Calculated properties

Crystal & Symmetry & Case & Method & Remark & ω_max(Γ) [1/cm] & experimental value \\
\hline
Al6GaN3As4 & R3m & - & SevenNet-l3i5 (machine-learned potential) & without LO-TO splitting & 618 & - \\
CaLa₂InN & P4/mmm, No. 123 & - & PET-OMat-S (machine-learned potential) & without LO-TO splitting & 265 & - \\
ordered Ga₀.₅Al₀.₂₅In₀.₂₅P & Amm2, No. 38 & - & HSE06 & without LO-TO splitting & 419 & - \\
NaScOsH₆ & F4̄3m, No. 216 & on the lattice of NaLaOsH6 & PBEsol & without LO-TO splitting & 1907 & - \\
ZnTaPt2 & Pmm2 & - & PET-OMAD-S (machine-learned potential) & without LO-TO splitting & 192 & - \\
InGa₅Sb₆ & P3m1, No. 156 & - & PET-OMat-S (machine-learned potential) & without LO-TO splitting & 207 & - \\
YbHgSn & P63mc & +2% biaxial strain in the (0001) plane, other dimensions held & r2SCAN & without LO-TO splitting & 123 & - \\
RbScTe₂ & P3̄m1, No. 164 & - & PET-OMAD-S (machine-learned potential) & without LO-TO splitting & 238 & - \\
MnCu₃Al₂ & P4/mmm, No. 123 & - & PBEsol & not the ground state; without LO-TO splitting & 304 & - \\
half-Heusler HfRhSb & - & - & r2SCAN & without LO-TO splitting & 202 & - \\
Sc₂HfIn₃ & P4/mmm, No. 123 & - & PET-OMAD-S (machine-learned potential) & without LO-TO splitting & 206 & - \\
Ti6IrBi & Pm-3 & +1.5% biaxial strain in the (001) plane & HSE06 & without LO-TO splitting & 341 & - \\
ordered Sn₀.₂₅Si₀.₇₅ & Pmmn, No. 59 & - & GFN1-xTB (tight binding) & without LO-TO splitting & 489 & - \\
Tl₃OCl & C2/m, No. 12 & - & rVV10 & without LO-TO splitting & 256 & - \\
β-GaSe & P63/mmc & - & r2SCAN+D3(BJ) & doubtful: the differences between the cells may be largely numerical noise or rounding; without LO-TO splitting & 314 & highest zone-centre phonon 306.4 cm⁻¹ (hexagonal layered (beta), single crystal, Raman scattering) \\
RbSr₄(BO₃)₃ & Ama2, No. 40 & - & r2SCAN & without LO-TO splitting & 1283 & - \\